DFT results

Compound & Symmetry & Case & Functional & Remark & Result & lab value \\
\hline
Co$_{2}$PdPt & P$\bar{1}$, triclinic & - & PET-OMat-S (machine-learned potential) & - & volume 13.4 Å³/atom & - \\
BiTeSe & C2/m, monoclinic & at 600 K & r²SCAN+rVV10 & - & frequency below which heat is carried in 100 nm grains (50%) 28 cm-1; frequency below which heat is carried in 100 nm grains (90%) 68 cm-1 & - \\
RbIn$_{2}$PuI$_{6}$ & R3, rhombohedral & - & r²SCAN+rVV10 & - & volume 46.6 Å³/atom & - \\
åkermanite-type Sr$_{2}$CoSi$_{2}$O$_{7}$ & - & - & r²SCAN+U and HSE06 & - & elastic constant (C11) 155 GPa; elastic constant (C12) 83.3 GPa; elastic constant (C13) 61.6 GPa; elastic constant (C33) 149 GPa; elastic constant (C44) 40.6 GPa; elastic constant (C66) 51.6 GPa & - \\
Y$_{4}$Pt$_{3}$ & R$\bar{3}$, rhombohedral & - & DFT-r2SCAN & - & interband ε2 (3 eV) 7.3; interband ε2 (5 eV) 8.9 & - \\
W$_{2}$N$_{3}$ & Cm, monoclinic & dilute Te impurity & DFT-r2SCAN & - & heat of solution of Te on N's site 4.46 eV; heat of solution of Te on N's site at saturation 4.60 eV; change of volume by one atom of Te on N's site 12.3 Å³ & - \\
Sr$_{2}$CaInO & P4/mmm, tetragonal & - & r²SCAN+rVV10 & - & theoretical band gap 0.00 eV & - \\
tetragonal W$_{5}$Si$_{3}$ & - & at 600 K & DFT-r2SCAN & - & median free path (heat carriers) 31 nm; median speed (heat carriers) 2.8 km/s; median lifetime (heat carriers) 12 ps & - \\
A15 V$_{3}$Pt & - & +1.5% uniaxial strain along [110] & MEAM (force field) & without LO-TO splitting & highest zone-center phonon frequency 268 cm-1 & - \\
Y$_{2}$In$_{5}$Ge & Pmmm, orthorhombic & - & DFT-r2SCAN & - & field gradient Vzz (Y) 1.54 ×10²¹ V/m²; field gradient's asymmetry (Y) 0.32; field gradient Vzz (Ge) 15.0 ×10²¹ V/m²; field gradient's asymmetry (Ge) 0.06; quadrupole coupling size (Ge) 71.2 MHz; highest NQR line (Ge) 11.9 MHz & - \\
Ta4N3 & I4/mmm & - & optB88-vdW & - & volume 12.0 Å³/atom & - \\
TaO$_{2}$ & Fmm2, orthorhombic & - & LDA+U & - & volume 12.2 Å³/atom & TaO2 (I41/a): volume = 11.31 Å³/atom (diffraction) \\